Crystal & Space group & Case & Theory & Remark & Volume [Å³/atom] & experimental value \\
\hline
triclinic C14H14N4O6 & P-1 & at 0.5 GPa & PET-OMat-S+D3(BJ) (machine-learned potential) & - & 8.6 & C14H14N4O6 (P-1) at ambient pressure: volume 8.87 Å³/atom (100 K, diffraction) \\
Ca5Au2Ga & I4/mcm & - & r²SCAN & - & 28.2 & - \\
orthorhombic ordered Hf0.5Zr0.5B2 & Pmmm & - & PBEsol & - & 9.9 & - \\
U2Ir2In & P4/mbm & - & r²SCAN & - & 21.2 & - \\
tetragonal Sc2Mg2Ti & I4/mmm & - & r²SCAN & - & 22.3 & - \\
B2 RuGa & - & - & PBEsol & - & 13.4 & volume 13.64 Å³/atom (diffraction) \\
monoclinic Zn2Al3SiAsTe7 & Pm & - & HSE06 & - & 29.9 & - \\
trigonal YCu2P2 & P-3m1 & - & SCAN+rVV10 & - & 16.5 & - \\
monoclinic Pd5B & P2_1/c & - & r²SCAN & - & 13.8 & - \\
Na6PdCl8 & Fm-3m & - & r²SCAN & - & 23.1 & - \\
orthorhombic YCoZn & Amm2 & - & r²SCAN & - & 18.1 & - \\
ThCr2Si2-type BaNi2As2 & - & - & PBEsol & - & 19.3 & - \\
monoclinic Rb2PbS2 & P2_1/c & - & r2SCAN+rVV10 & - & 34.5 & - \\
cubic europium hexaboride & Pm-3m & - & r²SCAN & - & 10.2 & volume 10.51 Å³/atom (diffraction) \\
monoclinic ordered CoAl0.5Ga0.5Ge & P2_1/c & 2/2 superlattice & PBEsol & - & 14.2 & - \\
CoNiAs & P4/nmm & - & r²SCAN & - & 12.2 & - \\
monoclinic IrPTe & P2_1/c & - & PET-MAD-S 1.6 (machine-learned potential) & - & 19.4 & - \\
tetragonal AlGa2PBi2 & I-4m2 & - & PBEsol & - & 27.5 & - \\
tetragonal Pb2Ca2SbBiS & I4mm & - & HSE06 & - & 32.3 & - \\
Mn2Ge & P63/mmc & -2% uniaxial strain along [0001] & mBEEF & doubtful & 13.2 & - \\
hexagonal W7Se6S8 & P-62c & - & r2SCAN+rVV10 & - & 20.0 & - \\
TaNbPtCo3 & R3m & - & PBEsol & - & 13.3 & - \\
tetragonal magnesium germanium phosphide & P-4m2 & under uniaxial strain of -0.5% in the [100] direction & PET-OMat-S (machine-learned potential) & - & 22.5 & - \\
orthorhombic uranyl metavanadate & Pnma & - & r²SCAN & - & 16.8 & volume 15.90 Å³/atom (diffraction) \\